Computed values

compound; space group; system; functional; remark; result; measured
La2RuAu; P4/mmm; -; r²SCAN; -; electronic DOS at the Fermi energy 0.76 per eV per atom; -
MnPbCs2Br6; #164; -; r2SCAN+U+rVV10; -; atomic volume 36.0 A^3/atom; -
SnGa2MgAs4; #121; conduction electrons; r2SCAN with spin–orbit coupling; -; "S (300 K, doping 1e+18 cm⁻³) -162 μV/K; S (300 K, doping 1e+19 cm⁻³) -53 μV/K; S (300 K, doping 1e+20 cm⁻³) -50 μV/K"; -
CrB-type YSi; Cmcm; -3% uniaxial strain along [010]; PBEsol; -; "density of electronic states g(E) within roughly 0.2 eV on either side of the Fermi level 0.517 states/eV per atom; average Fermi velocity 4.419 10⁵ m/s; strain energy 13.05 meV atom⁻¹; axial stress under uniaxial loading (tensile positive) -6.798 GPa"; -
SnAmCrEuO6; #216; -; r2SCAN+U; -; "average QTAIM charge of Eu 1.81 e; average QTAIM charge of Cr 1.90 e; average QTAIM charge of Am 1.94 e; average QTAIM charge of Sn 2.62 e; average QTAIM charge of O -1.38 e"; -
FeS; #129; -; r2SCAN+D3(BJ); -; "density of electronic states g(E) within roughly 0.2 eV on either side of the Fermi level 0.449 states/eV per atom; average Fermi velocity 3.547 10⁵ m/s"; -
I4/m Ba2CaWO6(101) on Cm InGa3N4(010) [wurtzite (11-20)]; -; -; r2SCAN+rVV10 with HSE06 band edges; -; "E_v(film) - E_v(substrate) -0.92 eV; E_c(film) - E_c(substrate) 1.14 eV"; -
corundum-type Nb2Co4O9; -; -; LDA; -; spin moment at the Co site 1.45 μ_B; ordered moment 2.52 μB (for Co, the larger of two Co sites' moments, at 5 K, by neutron diffraction, on a powder)
M'-TaEuO4; -; -; r²SCAN; -; "C44 68.1 GPa; C55 72.3 GPa; C66 69.3 GPa; C15 18.0 GPa; C25 -9.5 GPa; C35 10.4 GPa"; -
Na3LiMo2O8·6H2O; #161; -; r²SCAN; -; E_form -1.58 eV per atom; -
AuPdRhBa6; #163; -; r²SCAN; -; E_form -0.42 eV per atom; -
AlIn5N5As; #1; neutral O_i, 24-atom cell; r²SCAN; -; largest displacement magnitude among host-lattice atoms 0.646 Å; -
ThNi2Si2; P4/nmm; (100) surface, no spin; r²SCAN; -; surface formation energy 1.77 J/m²; -
C14H14N4O4; #2; at 1 GPa; PET-MAD-S 1.6+D3(BJ) (machine-learned potential); -; lowest zone-centre optic mode frequency (negative when imaginary) 78.51 cm⁻¹; -
AlBiBaO4; #11; -; r²SCAN; -; "Al rms displacement from equilibrium along a, ⟨u_a²⟩^(1/2), at 298 K 0.097 Å; u_rms(Al) along b at 298 K 0.095 Å; square root of the c-axis mean-square displacement (MSD) of Al at 298 K 0.103 Å; O rms displacement from equilibrium along a, ⟨u_a²⟩^(1/2), at 298 K 0.125 Å; u_rms(O) along b at 298 K 0.133 Å; square root of the c-axis mean-square displacement (MSD) of O at 298 K 0.131 Å"; -
Al2GaAs3; #9; v_Ga; r2SCAN with HSE06 band edges; -; "unpaired-spin count for q = +1 0.00; unpaired-spin count for q = -1 2; unpaired-spin count for q = -2 1; unpaired-spin count for q = -3 0.00"; -
SrSc2O4; Cmcm; -; PBE0; -; calculated bandgap energy 5.24 eV; -
FeYBC; #129; -; r²SCAN; -; "mean Bader atomic volume of yttrium 13.1 Å³; mean Bader atomic volume of iron 12.7 Å³; mean Bader atomic volume of boron 8.1 Å³; mean Bader atomic volume of carbon 16.2 Å³"; -
IrNi3; #25; -; r²SCAN; -; electronic DOS at the Fermi energy 1.44 per eV per atom; -
HgKRbF6; #156; -; r²SCAN; -; "Rb-site V_zz -1.39 ×10²¹ V/m²; η of the EFG at Rb 0.02; Rb quadrupolar coupling constant C_Q (absolute value) 4.49 MHz; highest nuclear quadrupole resonance frequency of rubidium 2.25 MHz; K-site V_zz -0.76 ×10²¹ V/m²; η of the EFG at K 0.01"; -
PbAl5Ra5; #187; -; r²SCAN; -; "unscreened Drude ħω_p 1.85 eV; minimum Drude plasma frequency over polarization directions 1.54 eV; position of the lowest plasmon resonance 9.25 eV; fraction of incident sunlight absorbed by an opaque specimen 47 %; luminous transmittance of a 10 nm thick film 23 %; hyperbolic bandwidth 0.00 eV"; -
Nb3HfN4; #47; -; LDA; -; atomic volume 10.5 A^3/atom; -
NiMnSb(100) on top of Ag2SiS3(001); -; -; r2SCAN+rVV10 with HSE06 band edges; this method failed a lab check: a barrier's change between two metals on one substrate; "n-type SBH 1.09 eV; p-type SBH 1.42 eV"; -
MoTaAgO6; #163; -; r²SCAN; -; "n-type DOS effective mass 2.9 m0; effective density of states in the conduction band at 300 K 1.3e+20 per cm³; energy of the next conduction band above the lowest one 0.06 eV; hole effective mass m_h* 1.1 m0; effective hole mass for density of states calculations 2.6 m0; effective density of states at the valence band edge at 300 K 1.1e+20 per cm³"; -
Ca3AlN3; P21/c; Pr on Ca's site, site 4e at 0.08 0.14 0.15, in the growth that favours it most; r2SCAN with HSE06 band edges; further charges may be stable; "formation energy at the VBM for charge state +1 -1.43 eV; formation energy at the VBM for charge state -1 5.57 eV"; -
Zr2Pd2InSb; I-42d; at 300 K; r²SCAN; -; "ω at 50% κ_ph accumulation 58 cm⁻¹; ω at 90% κ_ph accumulation 141 cm⁻¹"; -
IrRh2Mg6; #164; -; r²SCAN; -; resistivity–mean free path product along the worst axis 20.2 ×10⁻¹⁶ Ω m²; -
α-V2O5; -; F_O, site 4e at 0.25 0.1 0.49; r2SCAN+rVV10 with HSE06 band edges; -; FWHM at 300 K of the luminescence from hole capture by a centre of charge 0 0.40 eV; -
SnCu2AgF8; #12; -; r²SCAN; -; "minimum copper–fluorine bond distance d_min 1.92 Å; minimum tin–fluorine bond distance d_min 1.98 Å; minimum silver–fluorine bond distance d_min 2.27 Å"; -
MoTe2; #187; conduction electrons; HSE06 with spin–orbit coupling; -; "S (900 K, doping 1e+18 cm⁻³) -700 μV/K; S (900 K, doping 1e+19 cm⁻³) -555 μV/K; S (900 K, doping 1e+20 cm⁻³) -359 μV/K; S (900 K, doping 1e+21 cm⁻³) -171 μV/K"; -
ZnCeB5O10; #14; -; r2SCAN+U; -; K_0 160 GPa; -
CrAgS2; #160; -; HSE06; -; "calculated E_g^dir 2.57 eV; calculated band gap in the presence of spin-orbit coupling 2.00 eV"; -